Computed values

Cr3CAs(130) slab [No. 63], terminated by As over 3 Cr by r2SCAN -> surface energy σ 1.13 J/m^2
La2Cu2O2TeS [No. 99], Mg substitutional on La (Mg_La), site 1b at 0.5 0.5 0.27, in the growth that favours it most by r2SCAN with HSE06 band edges -> E_form at the VBM (q = 0) 1.38 eV, E_form at the VBM (q = -1) 1.41 eV
Fe14CoGa [No. 65] by r2SCAN -> V/N 11.8 Å³ per atom
Li6Y(BO3)3 [P21/c] by r2SCAN -> mean Bader basin volume V_Bader of Li 3.1 Å³, mean Bader basin volume V_Bader of Y 12.0 Å³, mean Bader basin volume V_Bader of B 1.7 Å³, mean Bader basin volume V_Bader of O 16.8 Å³
YThAs2(001) slab [No. 141] by r2SCAN+rVV10 -> work function φ 3.16 eV
BaCoP2O7 [No. 2] by r2SCAN+U -> magnetic moment per atom 0.00 μB per atom
TiAg3Zn4 [No. 123] by r2SCAN -> shortest Ag–Zn bond length 2.75 angstrom, shortest Ti–Zn bond length 2.77 angstrom
CuZn(110)–W5Si3(101) interface by r2SCAN+rVV10 -> work of separation (WoS) 3.11 J/m^2, W_adh (upper limit 2 × metal surface energy) 3.11 J/m^2, contact angle θ 23 degrees, vertical distance across the interface 1.94 angstrom
LaScPd2 [No. 166] by r2SCAN -> mean atoms-in-molecules (AIM) charge on La 1.45 e, mean atoms-in-molecules (AIM) charge on Sc 1.49 e, mean atoms-in-molecules (AIM) charge on Pd -1.47 e
LaGaN [No. 63] by r2SCAN -> volume-specific absorption cross-section σ_abs/V of a small sphere in H₂O (400–700 nm) 21 μm²/μm³, volume-specific absorption cross-section σ_abs/V of a small sphere in H₂O (700–1350 nm) 9.9 μm²/μm³
chromium trifluoride [No. 62] by r2SCAN+U -> EFG V_zz (Cr) -0.27 ×10²¹ V/m², Cr-site field-gradient asymmetry parameter 0.77, Cr NQCC (absolute value) 0.977 MHz, position of the highest-frequency peak in the chromium NQR spectrum 0.534 MHz
BaPd(PO4)2 [No. 12] by r2SCAN -> low-frequency dielectric constant 9.9
RbEu2Br5 [No. 140], at 300 K by r2SCAN+rVV10 -> single-grain lattice thermal conductivity κ_l (a axis, 100 nm grain) 0.75 W m⁻¹ K⁻¹, intragranular κ_lat along the b axis (grain size 100 nm) 0.75 W m⁻¹ K⁻¹, grain-interior phonon thermal conductivity parallel to c at 100 nm grain size 0.29 W m⁻¹ K⁻¹
alpha-osmium tetraphosphide, at 300 K by r2SCAN -> κ_lat (a axis) 19 W m⁻¹ K⁻¹, κ_lat (b axis) 19 W m⁻¹ K⁻¹, c-axis phonon thermal conductivity k_ph 25 W m⁻¹ K⁻¹
Cs3AlO3 [No. 14], at 300 K by r2SCAN -> κ_L 0.51 W m⁻¹ K⁻¹, κ_L (isotopically pure) 0.51 W m⁻¹ K⁻¹, lattice thermal conductivity at a grain size of 100 nm 0.48 W m⁻¹ K⁻¹, thermal diffusivity of the lattice 0.34 mm²/s, heat capacity at constant volume (C_v) 1.48 MJ/(m³ K), anharmonic linewidth/frequency (heat-capacity-weighted, %) 5.9
NaScMnCl6 [No. 149] by HSE06 (remark: without LO-TO splitting) -> highest-frequency Γ mode without LO–TO splitting 309 cm-1
ScZnGa5 [P4/mmm] by r2SCAN -> volume-specific absorption cross-section σ_abs/V of a small sphere in H₂O (400–700 nm) 10 μm²/μm³, volume-specific absorption cross-section σ_abs/V of a small sphere in H₂O (700–1350 nm) 2.4 μm²/μm³
pyrite-type ruthenium oxide by HSE06 -> V/N 9.2 Å³ per atom; vs observed: RuO2 (P42/mnm): volume = 10.45 Å³/atom (diffraction)
Sc3Hf2Sb3 [No. 193], Bi substitutional on Sb (Bi_Sb), 1 in 12 by HSE06 (remark: doubtful: it includes the strain energy of another functional's geometry) -> substitution energy E_sub 0.90 eV
La4SbTe3 [No. 139] by r2SCAN+rVV10 -> real part of the dielectric constant at a wavelength of 633 nm 4.3, absorptive part ε_2 of the complex permittivity for 633 nm light 4.5
FeB2O4 [No. 2] by HSE06 -> calculated smallest valence-to-conduction band separation at the same k-point 4.01 eV
Hf3V2Ga6 [No. 59] by r2SCAN -> shear modulus of elasticity 86 GPa, elastic modulus 208 GPa
AgCaCoH6 [No. 216] by G0W0+BSE -> refractive index n at 589 nm with electron-hole interaction 2.319
amorphous Hf76Al24 oxynitride with 50% N by r2SCAN+rVV10 (remark: a learned potential made the glass; this method failed its lab check; its conductivities tend to be low) -> κ_AF at 600 K 0.947 W m⁻¹ K⁻¹